DFT results

When Rh<sub>2</sub>TbZn (Fm-3m, No. 225) is calculated with PBE, the density is 10.55 g/cm³, the energy above competing phases is 28 meV/atom and the states at Fermi level is 0.57 per eV per atom. Experiment gives MnS (F-43m) a density of 3.3 g/cm³ (β). Experiment gives MnS (Fm-3m) a cohesive energy of 185 kcal/mol (six-coordinate structure). We ran r²SCAN on beta-manganese sulfide and found that its density is 3.40 g/cm³, its energy above competing phases is -99 meV/atom and its cohesive energy is 4.21 eV/atom. When Cl<sub>4</sub>Cs<sub>3</sub>Tl (R3m, No. 160) is calculated with r²SCAN, the volume is 41.2 Å³/atom. When BSi<sub>2</sub>VW<sub>4</sub> (I4/mcm, No. 140) is calculated with r²SCAN, the net moment is 0.00 μB/atom. In the lab, Cr (Im-3m) shows a volume of 11.99 Å³/atom (diffraction). When chromium (Im-3m, No. 229) is calculated with r²SCAN, the volume is 11.2 Å³/atom. We ran r²SCAN on MoN<sub>2</sub>Ti (P-6m2, No. 187) and found that its volume is 9.8 Å³/atom. We ran r2SCAN, averaged at 300 K on Tl2MoSe4 (I-42m) and found that its mean hole mass is 1.24 mₑ. When CaCuO<sub>2</sub> (P4/mmm, No. 123) (10 GPa) is calculated with r²SCAN, the resistivity times mean free path, ρλ (in the basal plane) is 11.76 10⁻¹⁶ Ω m² and the resistivity times mean free path, ρλ (along c) is 670.0 10⁻¹⁶ Ω m². In experiments on Eu2SiO4 (orthorhombic, Pnma), the saturation moment per atom is 1.86 μB (single crystal, 0 K). We ran r²SCAN on europium orthosilicate (P2<sub>1</sub>, No. 4) and found that its net moment is 2.00 μB/atom. When InNScZr (P-6m2, No. 187) is calculated with r²SCAN, the net moment is 0.00 μB/atom. When Na<sub>18</sub>O<sub>8</sub>Pd (P-31m, No. 162) is calculated with r²SCAN, the volume is 15.0 Å³/atom. We ran r²SCAN on TaSi (Pm-3m) and found that its energy of formation is -0.02 eV/atom. We ran r2SCAN+rVV10 on Ag<sub>2</sub>LiO<sub>4</sub>V (I-4, No. 82) and found that its density is 5.44 g/cm³, its energy above competing phases is 11 meV/atom and its cohesive energy is 4.73 eV/atom. We ran r²SCAN on PTi<sub>2</sub> (P-62m, No. 189) and found that its volume is 14.7 Å³/atom. We ran PBE on a V<sub>La</sub><sup>×</sup> center in BCr<sub>2</sub>LaO<sub>6</sub> (R32, No. 155) (relative to the pure elements, supercell of 40 atoms) and found that its defect formation energy is 5.41 eV. When Hf<sub>4</sub>In<sub>3</sub> (P6/mmm, No. 191) is calculated with PBE, the net moment is 0.00 μB/atom. When a V<sub>Se</sub><sup>×</sup> center in 2H-molybdenum diselenide ((0001)-oriented, in-plane biaxial strain of +3.6%, supercell size 24 atoms) is calculated with rev-vdW-DF2, the mean outward shift of the defect site's first shell of neighbours is -0.029 Å and the largest shift of a host atom is 0.039 Å. When Zr2TiN4 (R-3m) is calculated with r2SCAN+rVV10, the volume is 11.6 Å³/atom. When BiAlWO6 (P3) is calculated with HSE06, the calculated band gap is 3.21 eV. When MoNiSi (Imma, No. 74) is calculated with r²SCAN, the shear modulus is 148 GPa and the Young's modulus is 375 GPa. When C<sub>2</sub>HfHg<sub>3</sub>Sc<sub>2</sub> (P-3m1, No. 164) is calculated with r2SCAN+rVV10, the net moment is 0.00 μB/atom. When Cd<sub>3</sub>La (Cmcm, No. 63) is calculated with r²SCAN, the energy of formation is -0.38 eV/atom. When bismuth cobaltite (Fddd, No. 70) is calculated with a learned potential, on a structure that the potential relaxed and DFT didn't, the volume by a learned potential, on a structure that it relaxed and DFT didn't is 12.81 Å³ per atom, the formation energy by a learned potential, on a structure that it relaxed and DFT didn't is -1.121 eV per atom and the energy above rivals by a learned potential, on a structure that it relaxed and DFT didn't is 136 meV per atom. We ran VASP (PBEsol with hybrid band edges) on WS2, doped with 10^19.2 cm⁻³ Nb, grown at 700 °C with anion share 0.7 (remark: in holes, at the solubility limit) and found that its log10 of the doping limit per cm³ is 19.49.